Formula & Space group & System & Functional & Remark & Result & experiment \\
\hline
ErNa$_{3}$O$_{8}$P$_{2}$ & C2/m & - & DFT-HSE06 & 4f levels left out & calculated minimum vertical gap between the valence and conduction bands 6.70 eV & - \\
La$_{3}$P$_{2}$ & P-3m1 & - & r2SCAN+rVV10 & - & atomic volume 31.8 Å3/atom & - \\
Li2O & Fm-3m & +0.5% uniaxial strain along [001] & HSE06+BSE & - & binding energy of the lowest zero-momentum exciton 0.963 eV; lowest bright exciton energy 6.074 eV; index of refraction at 589 nm (excitons included) 1.830 & unstrained Li2O (antifluorite (C1), Fm-3m): refractive index 1.644 (at 589 nm) \\
BaGa$_{2}$Ge$_{2}$O$_{8}$ & P2$_{1}$/c & potassium-on-barium substitution & r2SCAN with HSE06 band edges & further charges may be stable & ZPL energy for electron capture by the 0 charge state 3.71 eV; Franck-Condon shift d$_{FC}$ for capture of an electron by a center of charge 0 1.24 eV; average phonon energy for electron capture in charge state 0 58 meV; lower bound on the Huang–Rhys factor S for electron capture in charge state 0 21.2; classical barrier height E$_{b}$ for radiationless electron capture at defect charge 0 1.24 eV; emission peak energy for radiative electron capture in charge state 0 2.48 eV & - \\
Pd$_{2}$Te$_{3}$ & Pmmn & - & r2SCAN+rVV10 & - & formation energy -0.27 eV/atom & - \\
CuPt-ordered GaAs$_{0.5}$P$_{0.5}$ & - & - & DFT-r2SCAN & - & largest electro-optic tensor element r$_{ij}$ 2.03 pm/V; (n³r)_max 67.6 pm/V; max. EO figure of merit n³r/ε$_{r}$ (ε$_{r}$ parallel to the field) 5.47 pm/V & - \\
Ca$_{3}$Ga$_{2}$Sn$_{4}$ & C2/m & - & DFT-r2SCAN & - & volume-normalized absorption cross section of a small nanosphere in water (400–700 nm) 12 μm²/μm³; volume-normalized absorption cross section of a small nanosphere in water (700–1350 nm) 6.3 μm²/μm³ & - \\
CuLi$_{2}$NbS$_{4}$ & Pmn2$_{1}$ & - & r2SCAN shifted to the HSE06 gap & - & refractive index in the long-wavelength limit 2.57; high-frequency dielectric constant 6.61; real part of the complex refractive index at 589 nm 3.02; Δn(λ → ∞) 0.271; birefringence at 589 nm 0.538; photon energy at which the direct absorption coefficient reaches 1 μm⁻¹ 2.46 eV & - \\
CaMg14Co & P-6m2 & - & DFT-r2SCAN & - & atomic volume 22.7 Å3/atom & - \\
Cs2PuSe3 & C2/c & - & r2SCAN+rVV10 & - & formation energy -1.52 eV/atom & - \\
MgTi$_{35}$ & P-6m2 & dilute Mg impurity & DFT (LDA) & - & impurity solution enthalpy 0.50 eV; dissolution energy per dopant atom at saturation 0.50 eV; dopant relaxation volume 2.6 Å³; E$_{b}$ (solute–vacancy) 0.07 eV & - \\
Br$_{7}$K$_{3}$Sn$_{2}$ & I4/mmm & - & r2SCAN+rVV10 & - & m$_{e}$* (∥ ab) 0.17 m₀; electron m* (∥ c) 13 m₀ & - \\
AsSe$_{2}$ & C2 & fluorine-on-selenium substitution, Wyckoff 4c, x = 0.17, y = 0.79, z = 0.85 & r2SCAN+rVV10 with HSE06 band edges & further charges may be stable & ZPL position for hole capture by a center of charge -1 1.00 eV; d$_{FC}$ (hole capture, initial charge state -1) 0.43 eV; average phonon energy for hole capture in charge state -1 14 meV; lower bound on the HR factor for hole capture at charge -1 31.1; classical nonradiative hole-trapping barrier (defect charge -1 before capture) 0.19 eV; luminescence band maximum for radiative capture of a hole by the defect with charge -1 0.57 eV & - \\
Nb & - & dilute Ga impurity & DFT-r2SCAN & it replaces Nb & dissolution energy from the elemental solute -0.78 eV; enthalpy of solution at saturation 0.35 eV; solute-induced volume change -3.2 Å³ per solute atom; strongest solute–vacancy binding energy among neighboring sites 0.41 eV & - \\
CdMg$_{2}$Te$_{4}$Zn & Amm2 & - & DFT-r2SCAN & - & lowest q = 0 optical phonon frequency ν$_{opt}$ (minus sign if imaginary) 31.89 cm-1; one-third of the trace of the high-frequency dielectric tensor 6.177; n$_{avg}$ (long-wavelength limit, mean over directions) 2.485 & - \\
CrGeO$_{6}$V & P4$_{2}$nm & temperature: 300 K & r2SCAN+U & - & 3rd-order/2nd-order force ratio in percent for thermal displacements with classical statistics 13; four-phonon percentage of the total scattering rate of heat-carrying phonons 6; percentage contribution of tunneling to thermal conductivity 8 & - \\
SrIrO3 & P-1 & - & DFT-r2SCAN & - & Bader partial charge averaged over Sr sites 1.64 e; Bader partial charge averaged over Ir sites 1.70 e; Bader partial charge averaged over O sites -1.11 e & - \\
NbNi$_{15}$Sb$_{4}$ & P4/mmm & - & DFT-r2SCAN & - & calculated energy band gap 0.00 eV & - \\
Ca$_{2}$Si$_{6}$Sr & C2/m & - & DFT-r2SCAN & - & volume-normalized absorption cross section of a small nanosphere in water (400–700 nm) 8.9 μm²/μm³; volume-normalized absorption cross section of a small nanosphere in water (700–1350 nm) 2.6 μm²/μm³ & - \\
amorphous Al-Hf-Si-Zr-O-N (cation ratio Al:Hf:Si:Zr = 35:24:24:17, N/(N+O) = 0.09) & - & - & r2SCAN+rVV10 & a learned potential made the glass & ε$_{∞}$ 3.63; static dielectric constant (electronic + ionic) 13.4 & - \\
BCs$_{3}$P$_{2}$ & C2/c & - & r2SCAN+rVV10 & - & average frequency weighted by the Cs partial VDOS 55 cm-1; average frequency weighted by the B partial VDOS 565 cm-1; average frequency weighted by the P partial VDOS 206 cm-1 & - \\
BiMg$_{2}$MnO$_{6}$(2-1-13) surface & R3 & Bi termination above 2 O, from the bulk band edges & DFT-HSE06 & - & valence band maximum below the vacuum level 4.55 eV & - \\
Ba3AgSi2O8 & C2/m & - & DFT-r2SCAN & elastically unstable & second-order elastic constant C$_{46}$ 56.0 GPa & - \\
amorphous Ge–Si–Te–Se (31 at.% Ge, 22 at.% Si, 30 at.% Te and 17 at.% Se) & - & - & r2SCAN+rVV10 & a learned potential made the glass; this method failed its lab check; its conductivities tend to be low & κ$_{AF}$ at 600 K 0.159 W/(m·K) & - \\
SrSn8 & I4/mmm & - & DFT-r2SCAN & - & wavelength of the reflectance dip 700 nm; dip reflectance 73 % & - \\
spinel Ga$_{2}$O$_{4}$Zn(100) surface & Fd-3m & a half-occupied layer of Zn termination above 2 O & DFT-r2SCAN & - & surface energy 1.38 J/m² & - \\
GeIn$_{5}$ & P2/m & - & DFT-r2SCAN & - & density of states N(E) averaged over approximately E$_{F}$ ± 0.4 eV 0.433 states/eV per atom & - \\
Al$_{3}$Fe$_{6}$InSi$_{6}$ & P1 & - & PBE0 & - & calculated energy band gap 1.60 eV & - \\
W2Cr & Cmcm & - & DFT-r2SCAN & - & atomic volume 14.5 Å3/atom & - \\
Sr3PbCu2O6 & P-1 & P-1 order with 44% unlike pairs & DFT-PBEsol & - & calculated energy band gap 0.00 eV & - \\
AlB2-type ZrB2 & P6/mmm & - & rVV10 & - & atomic volume 10.4 Å3/atom & volume 10.18 Å³/atom (diffraction) \\
O$_{12}$Pb$_{2}$W$_{2}$Y$_{2}$Zn & R-3 & biaxial ε$_{∥}$ = +0.5%, (0001) plane & DFT-r2SCAN & - & cell length a 5.627 Å; length of lattice vector c 26.45 Å; density 8.364 g/cm^3; nearest-neighbor distance averaged over all atoms 2.036 Å; shortest Pb–neighbor distance in the first coordination shell 2.529 Å; distance from Pb to its farthest first-shell neighbor 2.551 Å & - \\